r2SCAN, harmonic gives ZrSr₆O₈ in Fm3̄m, No. 225 a lattice vibrational entropy (r2SCAN, T = 298 K) of 375 J/(mol K), a highest zone-centre mode frequency from r²SCAN, neglecting LO–TO splitting of 571 cm⁻¹, a r²SCAN minimum phonon frequency (negative if imaginary, otherwise set to 0) of 0 cm⁻¹, a lowest Γ-point optical phonon frequency (r2SCAN, negative if imaginary) of 70 cm⁻¹, a mean phonon wavenumber at the r²SCAN level of 257 cm⁻¹ and a zero-point energy (r2SCAN) of 47.9 meV atom⁻¹.
DFT (r2SCAN) predicts that Au₄HfMg in C2/m, No. 12 has an E_above_hull of 0.0 meV atom⁻¹, a cohesive energy (E_coh) of 4.21 eV atom⁻¹, a D(EF) of 0.30 per eV per atom, a bare electronic specific heat coefficient γ of 4.26 mJ/(mol K²), a volumetric mass density of 15.25 g/cc and a ΔHf (incl. SOC) of -0.601 eV atom⁻¹.
When FeGe (P213) is measured, the Sommerfeld coefficient is 10.6 mJ/(mol K²) (at low temperatures, from the heat capacity, on single crystals). When FeGe (hexagonal kagome (CoSn type), P6/mmm) is measured, the band gap is 0 eV (metallic, no gap). PBEsol+DMFT at 600 K with a fixed double counting, paramagnetic gives FeGe in C2/m a DMFT-calculated electronic gap of the paramagnet of 0.0 eV, a DMFT quasiparticle mass enhancement m*/mb of 2.77, a Sommerfeld constant per formula unit calculated within DMFT of 33.1 mJ/(mol K²), a largest equal-time local moment along one axis in DMFT of 2.11 μB and a DMFT local moment m_loc on long timescales of 1.33 μB.
DFT (r2SCAN) gives IrRuFeGe in F4̄3m, No. 216 an E_above_hull of 44 meV atom⁻¹, a cohesive energy (E_coh) of 5.70 eV atom⁻¹, a D(EF) of 0.54 per eV per atom, a bare electronic specific heat coefficient γ of 5.08 mJ/(mol K²), a volumetric mass density of 12.95 g/cc and a ΔHf (incl. SOC) of -0.195 eV atom⁻¹.
DFT (r2SCAN) predicts that NiZr₅Sb₃ in P6₃/mcm, No. 193 has an isobaric heat capacity at 300 K of 222.3 J/(mol K), a heat capacity per unit mass at 300 K of 0.252 J g⁻¹ K⁻¹ and a molar electronic heat capacity Ce of 3.6 J/(mol K).
DFT (r2SCAN) gives Ru₂WSi in P4/mmm, No. 123 a lowest q = 0 optical phonon frequency ν_opt (minus sign if imaginary) of 139.2 cm⁻¹, an orientation-averaged linear thermal expansion coefficient αL(300 K) of 7.389 ppm/K, a Grüneisen coefficient at a temperature of 300 K of 2.444, a CP(T = 300 K) of 93.64 J/(mol K) and a third-law entropy at 298.15 K of 116.04 J/(mol K).
PBEsol+DMFT predicts that PbNi₅As in P4/mmm, No. 123 has a Sommerfeld parameter γ of 18.648 mJ/(mol K²).
DFT (r2SCAN) gives Zn₃Y₂Ba in P4/mmm, No. 123 an E_above_hull of 68 meV atom⁻¹, a cohesive energy (E_coh) of 2.74 eV atom⁻¹, a D(EF) of 0.75 per eV per atom, a bare electronic specific heat coefficient γ of 10.56 mJ/(mol K²) and a volumetric mass density of 5.52 g/cc.
DFT (r2SCAN) predicts that Ni₁₃Ca₄C₄ in Cmmm, No. 65 has an E_above_hull of 17 meV atom⁻¹, a cohesive energy (E_coh) of 4.86 eV atom⁻¹, a D(EF) of 0.53 per eV per atom, a bare electronic specific heat coefficient γ of 26.2 mJ/(mol K²) and a volumetric mass density of 6.04 g/cc.
DFT-PBEsol gives YSi₂NbO₈ in I4̄m2, No. 119 a lowest q = 0 optical phonon frequency ν_opt (minus sign if imaginary) of 109.1 cm⁻¹, a ⟨ε∞⟩ of 4.502, an orientation-averaged linear thermal expansion coefficient αL(300 K) of 2.840 ppm/K, a Grüneisen coefficient at a temperature of 300 K of 0.685, a CP(T = 300 K) of 203.3 J/(mol K) and a third-law entropy at 298.15 K of 176.4 J/(mol K).
DFT (r2SCAN) gives GaZr₃O in Cmcm, No. 63 a vibrational contribution to the entropy at 50 K of 8.5 J/(mol K), a vibrational contribution to the entropy at 100 K of 38.5 J/(mol K), a vibrational contribution to the entropy at 200 K of 97.5 J/(mol K), a vibrational contribution to the entropy at 298 K of 140.5 J/(mol K), a vibrational contribution to the entropy at 600 K of 223.0 J/(mol K) and a vibrational contribution to the entropy at 1000 K of 285.5 J/(mol K).
r2SCAN, harmonic predicts that Ni₂Ta₃ in I4/mmm, No. 139 has a first phonon band gap edge ratio from r2SCAN (upper/lower, 1 when there is no gap) of 1, a zero-point energy (r2SCAN) of 27.6 meV atom⁻¹ and a lattice vibrational entropy (r2SCAN, T = 298 K) of 178.0 J/(mol K).
DFT (r2SCAN) predicts that AlHg₂CuS₄ in I4̄, No. 82 has a Cv (T = 50 K) of 65.6 J/(mol K), a Cv (T = 100 K) of 112.8 J/(mol K), a Cv (T = 200 K) of 163.2 J/(mol K), a Cv (T = 298 K) of 180.8 J/(mol K), a Cv (T = 600 K) of 194.4 J/(mol K) and a Cv (T = 1000 K) of 197.6 J/(mol K).
PBEsol, harmonic predicts that Sc3ZnO in Pm-3m has an upper bound over lower bound of the lowest phononic bandgap from DFT-PBEsol (taken as 1 without a gap) of 1.18, a ZPE (PBEsol) of 45.2 meV atom⁻¹ and a S_vib (298 K, PBEsol) of 132.0 J/(mol K).
DFT (r2SCAN) gives IrFe₃Sc₂ in R3̄m, No. 166 an E_above_hull of 0.0 meV atom⁻¹, a cohesive energy (E_coh) of 5.34 eV atom⁻¹, a D(EF) of 0.38 per eV per atom, a bare electronic specific heat coefficient γ of 5.40 mJ/(mol K²), a volumetric mass density of 8.15 g/cc and a ΔHf (incl. SOC) of -0.480 eV atom⁻¹.
Experimentally, Ga2O3 (C2/m) has a heat capacity of 22 cal/(mol K) (β, 298 K). r2SCAN, quasi-harmonic to first order, at constant pressure, with the electrons' part, if any gives beta-Ga2O3 in C2/m a r2SCAN-calculated heat capacity Cp at 300 K of 92.0 J/(mol K).